First-principles data

Q: What does DFT-PBEsol give for UMnSbN (space group P4/nmm) (compare: mixture)?
A: The PBEsol equilibrium volume is 16.80 Å³ per atom, the formation energy calculated with the PBEsol functional is -0.633 eV per atom and the PBEsol max. site moment is 2.75 Bohr magnetons.

Q: What does DFT-PBEsol give for DyLi5S4 (space group R-3m) (compare: mixture) (remark: 4f levels left out)?
A: The PBEsol equilibrium volume is 17.54 Å³ per atom and the formation energy calculated with the PBEsol functional is -1.526 eV per atom.

Task: estimate the DFT-PBEsol result for InCdNi3S2 (space group R-3m) (compare: mixture).
Answer: PBEsol equilibrium volume 15.63 Å³ per atom and formation energy calculated with the PBEsol functional -0.436 eV per atom

Measurements on MnNaF4 (P21/c) find a volume of 12.78 Å³/atom (diffraction).
Q: What does DFT-PBEsol give for MnNaF4 (space group C2/m) (compare: structure)?
A: The PBEsol equilibrium volume is 13.19 Å³ per atom, the formation energy calculated with the PBEsol functional is -2.545 eV per atom and the PBEsol max. site moment is 3.10 Bohr magnetons.

Task: estimate the DFT-PBEsol result for RhRu3B6 (space group P-6m2) (compare: mixture).
Answer: PBEsol equilibrium volume 9.29 Å³ per atom and formation energy calculated with the PBEsol functional -0.330 eV per atom

Task: estimate the DFT-PBEsol result for Pt2RhNi2Y (space group Cmmm) (compare: mixture).
Answer: PBEsol equilibrium volume 15.63 Å³ per atom, formation energy calculated with the PBEsol functional -0.528 eV per atom and PBEsol max. site moment 0.00 Bohr magnetons

Q: What does DFT-PBEsol give for Hf3Ni3Sb4 (space group I-43d) (compare: mixture)?
A: The PBEsol equilibrium volume is 18.11 Å³ per atom and the formation energy calculated with the PBEsol functional is -0.626 eV per atom.

Q: What does DFT-PBEsol give for Cs2PdBr5 (space group I4/mmm) (compare: elements)?
A: The PBEsol equilibrium volume is 36.38 Å³ per atom and the formation energy calculated with the PBEsol functional is -1.123 eV per atom.

Q: What does DFT-PBEsol give for Co4ZrHf (space group F-43m) (compare: unasked)?
A: The PBEsol equilibrium volume is 13.03 Å³ per atom, the formation energy calculated with the PBEsol functional is -0.383 eV per atom and the PBEsol max. site moment is 0.00 Bohr magnetons.

Task: estimate the DFT-PBEsol result for MnTa4B5 (space group Cmcm) (compare: mixture).
Answer: PBEsol equilibrium volume 10.57 Å³ per atom, formation energy calculated with the PBEsol functional -0.766 eV per atom and PBEsol max. site moment 1.83 Bohr magnetons